Simulation summary

Bi$_2$ClGdO$_4$ in P4/mmm / PBEsol / average volume per atom: 16.6 Å3/atom [experiment: volume = 16.75 Å³/atom (diffraction)]
LaSb$_3$TeTh$_2$ in Cc / r²SCAN+rVV10 / average volume per atom: 30.7 Å3/atom
lithium silver molybdenum oxide (LiAgMoO$_4$) in I$\bar{4}$ / r²SCAN+rVV10 / average volume per atom: 15.3 Å3/atom
calcium magnesium manganese oxide (CaMg$_{30}$MnO$_{32}$) in P4/mmm / r²SCAN+U / average volume per atom: 9.5 Å3/atom
TaMnCo2 in Fm-3m / r²SCAN+rVV10 / average volume per atom: 13.0 Å3/atom
gold tin germanide (AuSn$_5$Ge) in P3m1 / r2SCAN / average volume per atom: 29.9 Å3/atom
lanthanum palladium indium phosphide (La$_2$Pd$_4$InP$_3$) in P$\bar{4}$m2 / r2SCAN / average volume per atom: 19.0 Å3/atom
Pd2GeO6 in C2/m / r²SCAN+rVV10 / average volume per atom: 11.2 Å3/atom